Calculated properties

Al2PSb [P-4m2] (+1.5% uniaxial strain along [001], other dimensions held) was studied in LDA, where its calculated band gap equals 0.52 eV.
SnCaGeO5 [C2/c] was studied in r2SCANh, where its calculated band gap equals 4.41 eV.
VKBr3 [Pnma] was studied in r2SCAN+rVV10, where its calculated band gap equals 2.43 eV.
When Ni(CN)2 (I41/amd) is measured, the band gap is 2.0 eV (powder, diffuse reflectance edge). Ni(CN)2 [C2/m] was studied in HSE06, where its calculated band gap equals 3.40 eV.
In experiments on unstrained TiN (rock-salt (B1), Fm-3m), the band gap is 0 eV (a metal, no gap). rock-salt TiN (+2.4% uniaxial strain along [001]) was studied in r2SCAN, where its calculated band gap equals 0.00 eV.
When InN (P63mc) at ambient pressure is measured, the band gap is 0.69 eV. Within PBEsol, wurtzite InN [P63mc] (at 15 GPa) (remark: doubtful: the gap is so narrow that the bands may be crossed or inverted) is found to have a calculated band gap of 0.02 eV.
Within PBE, CrCo2Cl7 [Cmcm] is found to have a calculated band gap of 0.67 eV.
Within HSE06, AlRuO4 [C2/m] is found to have a calculated band gap of 1.44 eV.
Within HSE06, RbNa2ScF6 [P21] is found to have a calculated band gap of 9.03 eV.
CoV2B6 [P6/mmm] was studied in r2SCAN, where its calculated band gap equals 0.00 eV.
AlBiBr6 [R3] was studied in HSE06, where its calculated band gap equals 3.95 eV.
TaCoTe2 [P3m1] was studied in r2SCAN+rVV10, where its calculated band gap equals 0.53 eV.
Na3VO4 [I-42m] was studied in HSE06, where its calculated band gap equals 5.22 eV.
In experiments on RuP2 (Pnnm), the optical gap is 0.8 eV (single crystal, 298 K, contains 0.85 wt% Sn from flux, optical absorption edge). marcasite-type RuP2 [Pnnm] was studied in GW (G₀W₀@LDA) (remark: doubtful: the step to a band edge, which was taken from another method's bands, may not hold here), where its calculated band gap equals 0.64 eV.
Experiment gives WP (B31, Pnma) a band gap of 0 eV (a metal, no gap). Within r2SCAN, WP [P63/mmc] is found to have a calculated band gap of 0.00 eV.
As measured, AlZrPd2 (Fm-3m) has a band gap of 0 eV (Heusler, a metal, no gap). Heusler AlZrPd2 [Fm-3m] was studied in PBE, where its calculated band gap equals 0.00 eV.
Experimentally, CdSiP2 (I-42d) has a band gap of 2.2 eV. Within DD-r2SCANH with spin-orbit coupling, CdSiP2 chalcopyrite is found to have a calculated band gap of 2.06 eV.
The (10-10) surface of NiCo2Si6 [P-3m1] (13.2 Å film) was studied in PBEsol, where its calculated band gap equals 0.00 eV.
Cu3LiSe3 [I4/mmm] was studied in r2SCAN+rVV10, where its calculated band gap equals 0.00 eV.
Within DD-r2SCANH with spin-orbit coupling, KPbO4B [Pnma] is found to have a calculated band gap of 3.89 eV.
As measured, SiC (3C, F-43m) at ambient pressure has a band gap of 2.4 eV (indirect, low temperature). zinc-blende SiC (at 5 GPa) was studied in RPBE, where its calculated band gap equals 1.35 eV.
Ti4Co5Si4 [P-43m] was studied in r2SCAN, where its calculated band gap equals 0.00 eV.
RbCsBr2 [P4/mmm] was studied in PBE, where its calculated band gap equals 4.13 eV.
Within r2SCAN+rVV10, In2BaTe [Cmcm] is found to have a calculated band gap of 0.00 eV.
Within r2SCAN, InHCl2 [Immm] is found to have a calculated band gap of 2.87 eV.
cubic Laves phase Co2Ti was studied in PBE, where its calculated band gap equals 0.00 eV.
Within HSE06, charge-disproportionated FeCaO3 is found to have a calculated band gap of 0.93 eV.
NiGe3P4 [I-42m] was studied in r2SCAN, where its calculated band gap equals 0.00 eV.
In experiments on ZnF2 (P42/mnm), the band gap is 7.0 eV. rutile ZnF2 [P42/mnm] was studied in HSE06@PBE, where its calculated band gap equals 6.06 eV.
GaAlN2 [P3m1] was studied in GW (G₀W₀@PBE), where its calculated band gap equals 4.30 eV.
Within GLLB-SC, KNO3 [R3m] (at 8 GPa) is found to have a calculated band gap of 5.31 eV.
An isolated sheet of MoWS2Se2 (+3.2% biaxial strain in its plane) was studied in PBE, where its calculated band gap equals 1.03 eV.